{"formula": "Ti3SiC2 (P63/mmc, Z = 2, powder X-ray diffraction)", "source": "experimental", "unit-cell volume [Å³]": 143.5}
{"formula": "CdAu (P3, 18 atoms per cell, diffraction)", "source": "experimental", "unit-cell volume [Å³]": 328.8}
{"formula": "Rb3BS3 (P21/c, 28 atoms per cell, diffraction)", "source": "experimental", "unit-cell volume [Å³]": 831.2}
{"formula": "Ba (bcc, Im-3m, 2 atoms per cell, 293 K)", "source": "experimental", "unit-cell volume [Å³]": 126.4}
{"formula": "RbBO2 (R-3c, hexagonal axes, Z = 18, 293 K)", "source": "experimental", "unit-cell volume [Å³]": 1161}
{"formula": "DyH3 (hexagonal, P63/mmc, Z = 2, 298 K)", "source": "experimental", "unit-cell volume [Å³]": 77.2}
{"formula": "PoCl2 (Pmmm, 3 atoms per cell, diffraction)", "source": "experimental", "unit-cell volume [Å³]": 71.32}
{"formula": "Sm2InGe2 (P4/mbm, Z = 2, 120 K, diffraction)", "source": "experimental", "unit-cell volume [Å³]": 232.3}
{"formula": "Nd3Ni13B2 (P6/mmm, 18 atoms per cell, diffraction)", "source": "experimental", "unit-cell volume [Å³]": 236.6}
{"formula": "Zr6CoBi2 (P-62m, Z = 1, polycrystal, powder XRD)", "source": "experimental", "unit-cell volume [Å³]": 197.4}
{"formula": "C4H9NO6SeV (P-1, 44 atoms per cell, 100 K, diffraction)", "source": "experimental", "unit-cell volume [Å³]": 455.7}
{"formula": "Al4Fe2Si5O18 (Cccm, Z = 4, 298 K, diffraction)", "source": "experimental", "unit-cell volume [Å³]": 1572}
{"formula": "BaB2O4 (alpha, R-3c, hexagonal axes, 126 atoms per cell)", "source": "experimental", "unit-cell volume [Å³]": 1777}
{"formula": "SmFeO3 (Pnma, 20 atoms per cell, diffraction)", "source": "experimental", "unit-cell volume [Å³]": 232.6}
{"formula": "Cr2TeO6 (P42/mnm, 18 atoms per cell, 4 K, neutron powder diffraction)", "source": "experimental", "unit-cell volume [Å³]": 185.8}
{"formula": "C6H2ON2Br2 (P212121, Z = 4, 200 K, diffraction)", "source": "experimental", "unit-cell volume [Å³]": 721.3}
{"formula": "Ba17Tm16Zn8Pt4O57 (I4/m, 204 atoms per cell, diffraction)", "source": "experimental", "unit-cell volume [Å³]": 2944}
{"formula": "HoFe4Ge2 (ZrFe4Si2 type, P42/mnm, Z = 2)", "source": "experimental", "unit-cell volume [Å³]": 202.8}
{"formula": "C8H8OS2 (P21, 38 atoms per cell, 300 K, diffraction)", "source": "experimental", "unit-cell volume [Å³]": 412.1}
{"formula": "AgGaSe2 (chalcopyrite, I-42d, Z = 4, 298 K)", "source": "experimental", "unit-cell volume [Å³]": 389.1}
{"formula": "Dy8CoGa3 (Pr8CoGa3 type, P63mc, Z = 2)", "source": "experimental", "unit-cell volume [Å³]": 596.7}
{"formula": "Eu3S4 (Th3P4 type, I-43d, 28 atoms per cell)", "source": "experimental", "unit-cell volume [Å³]": 621.5}
{"formula": "SmSI (R-3m, hexagonal axes, Z = 6, diffraction)", "source": "experimental", "unit-cell volume [Å³]": 584.2}
{"formula": "YbB6 (CaB6 type, Pm-3m, 7 atoms per cell, 300 K)", "source": "experimental", "unit-cell volume [Å³]": 71.36}
{"formula": "K2ThF6 (β1, P-62m, Z = 1)", "source": "experimental", "unit-cell volume [Å³]": 143.3}
{"formula": "LuMn6Ge6 (P6/mmm, 13 atoms per cell, diffraction)", "source": "experimental", "unit-cell volume [Å³]": 190.1}
{"formula": "V8Ga41 (R-3, hexagonal axes, 147 atoms per cell, diffraction)", "source": "experimental", "unit-cell volume [Å³]": 2503}
{"formula": "C12H24HgI2O6 (C2/m, Z = 2, 293 K, diffraction)", "source": "experimental", "unit-cell volume [Å³]": 963.3}
{"formula": "EuCd2As2 (trigonal hP5, P-3m1, Z = 1, 100 K, synchrotron powder XRD)", "source": "experimental", "unit-cell volume [Å³]": 124.3}
{"formula": "TiNb3S6 (P6322, Z = 2, single crystal, single-crystal X-ray diffraction)", "source": "experimental", "unit-cell volume [Å³]": 354.6}
{"formula": "K3Ta4F15 (Pmn21, 88 atoms per cell, diffraction)", "source": "experimental", "unit-cell volume [Å³]": 1349}
{"formula": "Tc (hexagonal, P63/mmc, 2 atoms per cell)", "source": "experimental", "unit-cell volume [Å³]": 28.54}